Calculated properties

At the r²SCAN+U level, Cu3Ti2Nb2O12 [C2/m] shows an electron occupation of the 3d subshell per copper atom of 9.2, a DOS-weighted average of E − E_VBM over occupied Cu 3d states of -3.42 eV, an electron occupation of the 3d subshell per titanium atom of 1.8, a DOS-weighted average of E − E_VBM over occupied Ti 3d states of -3.35 eV, an electron occupation of the 4d subshell per niobium atom of 2.5 and a DOS-weighted average of E − E_VBM over occupied Nb 4d states of -4.27 eV.
At the DFT (r2SCAN) level, NH4RbBr2 [I41/amd] shows an average Bader volume of Rb of 30.4 Å³, an average Bader volume of N of 15.6 Å³, an average Bader volume of H of 3.6 Å³ and an average Bader volume of Br of 48.8 Å³.
At the r²SCAN with HSE06 band edges level, S_Hg in magnesium mercury sulfide (Mg2HgS3) [Fdd2, no. 43] (remark: further charges may be stable) shows a number of unpaired electrons (q = +2) of 0.00, a number of unpaired electrons (q = +1) of 1, a number of unpaired electrons (q = 0) of 0.00 and a number of unpaired electrons (q = -2) of 0.00.
At the DFT (r2SCAN) level, Nb3Rh2Pd intermetallic [P4/mmm, no. 123] shows a calculated band gap of 0.00 eV.
According to Boltzmann equation in r²SCAN, Be3SiAs2Te2 [P-4m2, no. 115] (temperature: 300) has an average lattice thermal conductivity at room temperature (r2SCAN) of 64.7 W/(m K), a minimum over directions of the lattice thermal conductivity κl at room temperature from r2SCAN Boltzmann transport of 41.49 W/(m K), a lattice thermal conductivity anisotropy ratio κ_max/κ_min at room temperature (BTE, r2SCAN) of 1.84, a mean relative spectral width of the phonon modes at room temperature from Boltzmann transport theory at the r²SCAN level of 0.22 % and a relative coherence contribution to the lattice thermal conductivity at room temperature (BTE, r2SCAN) of 0.08 %.
According to r²SCAN+rVV10, zinc osmium chloride (Zn2OsCl8) [P-1, no. 2] has a formation energy from the elements of -1.06 eV/atom.
According to r²SCAN+rVV10, ScTe2 [Cmcm] has a bare intraband plasma frequency ħω_p of 3.02 eV, a smallest eigenvalue of the unscreened plasma frequency tensor of 0.69 eV, an energy of the lowest plasmon mode of 6.47 eV, an interband absorption edge of 0.97 eV, a percentage of solar radiation absorbed by an opaque slab of 60 % and a visible transmittance T_vis at a film thickness of 10 nm of 36 %.
According to r²SCAN+U+rVV10, potassium copper molybdenum bromide (KCu2MoBr8) [P-1, no. 2] has a valence-band separation Ev1 − Ev2 within the VBM spin channel of 0.01 eV.
At the DFT (r2SCAN) level, PdIn5 intermetallic [P4/mmm, no. 123] (-1.5% uniaxial strain parallel to [110]) shows a density of states within about 0.2 eV of the Fermi energy of 0.361 states/eV per atom, an E(ε) − E(0) of 0.838 meV atom⁻¹ and a uniaxial tensile stress (negative in compression) of -0.720 GPa.
At the DFT (r2SCAN) level, Sc8RhAu2 [C2/m] shows a magnetic moment on the rhodium atom of 0.04 μB.
According to RPBE, Ca3Al2Si3O12 [Ia-3d, no. 230] has an elastic stiffness coefficient c33 of 266 GPa, an elastic stiffness coefficient c44 of 89.3 GPa and an elastic stiffness coefficient c66 of 89.3 GPa. Experimentally, it has a C44 of 104.6 GPa (grossular, garnet, single crystal, 298 K, 99 mol% grossular).
According to hybrid DFT (HSE06), F_Se in Cd8Te7Se [F-43m, no. 216] (remark: further charges may be stable) has a (-/+) transition level above the valence band of 1.34 eV and a (-/+) transition level below the conduction band of 0.06 eV.
According to r²SCAN+rVV10, MgGe2Te3 [Immm, no. 71] has an electron DOS effective mass of 0.36 m_e, an effective conduction band density of states (300 K) of 5.4e+18 per cm³, a gap to the next-higher conduction band of 2.55 eV, an effective mass of a hole (m*h) of 0.12 m_e, a mh* (DOS) of 0.34 m_e and a hole effective density of states (Nv) at room temperature of 5e+18 per cm³.
According to DFT (r2SCAN), lanthanum magnesium rhodium arsenide (La2MgRh3As4) [P-4m2, no. 115] has a position of the reflectivity dip of 580 nm and a reflectance R(λ_dip) of 38 %.
According to r²SCAN+rVV10, Pa2PuS6 [C2/m] has a N(EF) of 0.68 per eV per atom.
At the r²SCAN+rVV10 with HSE06 band edges level, N on S's site in HgCd2SeS2 [Cmc21] (in the growth that favours it most) shows a formation energy in the +3 charge state with the Fermi level at the valence band maximum of 3.85 eV, a formation energy in the +2 charge state with the Fermi level at the valence band maximum of 3.89 eV and a formation energy in the -1 charge state with the Fermi level at the valence band maximum of 4.56 eV.
According to DFT (r2SCAN), samarium gallium oxide (Sm3GaO6) [Cmc21, no. 36] (remark: signs depend on the cell's orientation) has a Pockels coefficient r33 of 1.98 pm/V, a Pockels coefficient r23 of -1.20 pm/V, a Pockels coefficient r51 of -1.19 pm/V, a Pockels coefficient r13 of -1.05 pm/V and a Pockels coefficient r42 of -0.81 pm/V.
At the r²SCAN+rVV10 level, V_Te^{×} in monoclinic NbTe2 [C2/m, no. 12] shows a net moment change per monovacancy (ΔM_vac) of 0.00 μB.
At the DFT (r2SCAN) level, TlSc3(BO3)4 [R32] (at 600 K) shows a heat-carrier mean free path (median) of 2.9 nm, a median group velocity of heat-carrying phonons of 2.8 km s⁻¹ and a median relaxation time τ of the heat carriers of 1.1 ps.
At the r²SCAN+rVV10 level, α-SnSe (-1.6% uniaxial strain parallel to [100]) shows a lowest optical-branch frequency at the BZ center (negative for an imaginary mode) of 36.47 cm^-1.
At the r²SCAN+rVV10 level, Ba6S5 [C2/m] shows a logarithmic derivative of the magnetic moment with respect to volume of -1.01 and a K of 36.1 GPa.
According to SevenNet-l3i5 (machine-learned potential), iron sulfide (FeS) [P-6m2, no. 187] (remark: not the ground state) has a volume of 12.4 A^3/atom. In experiments on FeS (P-62c), the volume is 15.10 Å³/atom (diffraction).
According to r²SCAN+rVV10 shifted to the HSE06 gap, In2H2Te2SO11 [C2/c] has a refractive index for 589 nm light polarised parallel to the b-axis of 1.87, a refractive index for 589 nm light polarised at an angle of 31° to the a-axis of 1.89 and a RI at 589 nm (49° from the c axis) of 1.90.
At the DFT (LDA) level, CaZnOS [P63mc, no. 186] (+0.75% uniaxial strain parallel to [11-20]) shows an E(ε) − E(0) of 0.311 meV atom⁻¹ and a uniaxial tensile stress (negative in compression) of 0.801 GPa.
At the hybrid DFT (HSE06) level, Sr3As2O6 [P-1] shows a calculated minimum direct energy gap of 4.66 eV.
According to r²SCAN+U, ZnCoO(PO4) [P-1, no. 2] has an electron occupation of the 2p subshell per oxygen atom of 5.1 and a DOS-weighted average of E − E_VBM over occupied O 2p states of -3.34 eV.
At the r²SCAN+rVV10 level, amorphous Ge27Ag20Ga19Se34 (remark: a learned potential made the glass; this method failed its lab check; its conductivities tend to be low) shows an AF thermal conductivity at 100 K of 0.221 W/(m K), an AF thermal conductivity at 150 K of 0.240 W/(m K), an AF thermal conductivity at 200 K of 0.247 W/(m K), an AF thermal conductivity at 250 K of 0.251 W/(m K), an AF thermal conductivity at 400 K of 0.255 W/(m K) and an AF thermal conductivity at 500 K of 0.256 W/(m K).
According to DFT (r2SCAN), zirconium gallium carbide (Zr4GaC2) [Cmcm, no. 63] has an electron-phonon resistivity at 300 K of 38.0 uOhm cm.
At the r²SCAN+rVV10 level, mercury cadmium sulfide (HgCdS2) [Pna21, no. 33] shows a hole mass along the a-axis of 0.93 m_e, a hole eff. mass (b direction) of 0.93 m_e and a hole effective mass along the c axis of 1.4 m_e.
According to DFT (r2SCAN), Fe17Ni12 intermetallic [I-43m, no. 217] has a net magnetic moment μ of 1.99 Bohr magnetons per atom.
At the DFT (r2SCAN) level, a (111) slab of cesium uranium bromide (Cs2UBr6) [Fm-3m, no. 225] (19.1 Å thin film) (remark: doubtful: the run may have ended in a false, metastable or unconverged electronic or spin state) shows a net magnetic moment μ of 0.00 Bohr magnetons per atom.
At the DD-RSH-CAM level, indium gallium aluminum nitride (InGaAlN3) [Cm, no. 8] shows a calculated band gap of 2.73 eV.